DFT results

When Gd(TeO₃)Br (Pnma, orthorhombic) is calculated with r2SCAN, the magnetization M is 0.00 μB per atom.
We ran r2SCAN on TlPaNpO₆ (Imma, orthorhombic) and found that its magnetization M is 0.00 μB per atom.
When EuCuSb (P6₃/mmc, hexagonal) is calculated with r2SCAN, the magnetization M is 2.34 μB per atom. Experiment gives it a saturation moment per atom of 2.167 μB (hexagonal ABC-type layered, single crystal, 2 K, magnetisation).
When ScMoSbO₆ (P6̄m2, hexagonal) is calculated with r2SCAN+rVV10, the magnetization M is 0.00 μB per atom.
When La₅Si₃O₁₃ (P6₃/m, hexagonal) is calculated with r2SCAN, the magnetization M is 0.00 μB per atom.
When Sr₂MnZrS₅ (Cmc2₁, orthorhombic) is calculated with r2SCAN, the magnetization M is 0.00 μB per atom.
When MgNiIr2B (P4/mmm) is calculated with r2SCAN, the magnetization M is 0.19 μB per atom.
We ran AM05 on Sr₂MnNbO₆ (I4/m, tetragonal) and found that its magnetization M is 0.40 μB per atom.